Calculated properties

DFT (r2SCAN) predicts that a-W0.61Co0.39 (remark: a learned potential made the glass; some cells are partly ordered) has a harmonic heat capacity (500 K) of 0.180 J/(g K) and a harmonic heat capacity (600 K) of 0.182 J/(g K). r²SCAN+rVV10 predicts that TiSn2S2Se4 (P3m1) (under 3 GPa) has a median energy of the optical transitions of 3.302 eV. r²SCAN+rVV10 gives La2InSb4 (P-4m2) a ratio of the second-greatest to the greatest of the three principal plasma energies of 1, a share of sunlight that a flat surface absorbs of 51 %, a transmittance of daylight through a film 200 nm thick of 0.00 %, a plasmonic quality −ε1/ε2 at 555 nm of 0.00, a reflectance at 555 nm of 45 % and a contrast of the reflectance between polarisations at 555 nm of 2 points. DFT (r2SCAN) gives ZnTeF6 (R-3) a shear modulus of 20.3 GPa, a Young's modulus of 44.9 GPa, a Poisson ratio of 0.11, a density of 4.44 g/cm³, a hydrostatic bulk modulus of 15.2 GPa and a universal anisotropy index of 4.0. DFT (r2SCAN) predicts that SrIrZn2 (R3m) has a states at Fermi level with spin-orbit coupling of 0.52 per eV per atom. PBEsol ΔSCF, scaled to measurement predicts that CaLaMgPN4 (I-4) has an estimated energy of Ce³⁺'s lowest 4f-5d absorption of 2.48 eV. HSE12 predicts that a Ga_Hg center in Rb2HgO2 (I4/mmm) (1 in every 9 substituted) has a theoretical widest gap near the Fermi level of 2.420 eV, a theoretical gap between filled and empty levels of 1.099 eV, a net spin moment of the cell of 1 μB and a largest spin moment on one atom of 0.129 μB. r²SCAN+rVV10 predicts that Ag3TaS4 (P-43m) has an energy above hull of 34 meV/atom, a cohesive energy of 4.28 eV/atom, a density of 4.83 g/cm³ and a formation energy with spin-orbit coupling of -0.512 eV/atom. BEEF-vdW gives InGa2B2As5 (R3m) a volume of 21.1 Å³/atom. r²SCAN with HSE06 band edges gives a H_N center in 2H-aluminum nitride a transition level above valence band (+2/0) of 3.26 eV, a transition level below conduction band (+2/0) of 2.34 eV, a transition level above valence band (0/-1) of 4.89 eV, a transition level below conduction band (0/-1) of 0.71 eV, a transition level above valence band (-1/-2) of 5.38 eV and a transition level below conduction band (-1/-2) of 0.22 eV. r²SCAN+U gives SrNiPuO6 (C2/c) (temperature: 600 K) a cubic forces at classical thermal displacements percent of harmonic of 21, a four phonon percent of heat carrying phonons scattering of 9 and a tunnelling percent of conductivity of 16. PET-OMat-S (machine-learned potential) gives aluminum telluride (I4_1md) a volume of 36.9 Å³/atom. r²SCAN shifted to the HSE06 gap predicts that K2NbF6 (P4_2/mnm) has a refractive index at long wavelengths of 1.41, an electronic permittivity of 2.00, a refractive index at 589 nm of 1.42, a birefringence at long wavelengths of 0.009, a birefringence at 589 nm of 0.011 and an onset of direct absorption at 1 per μm of 7.62 eV. DFT (r2SCAN) predicts that MgGaZrN3 (R3m) has a bulk modulus of 183 GPa. DFT (r2SCAN) gives M'-YTaO4 (P2/c) a distance to the next valence band of 0.09 eV. DFT-LDA predicts that NaLi2SeCl (I4mm) has a theoretical band gap of 2.28 eV.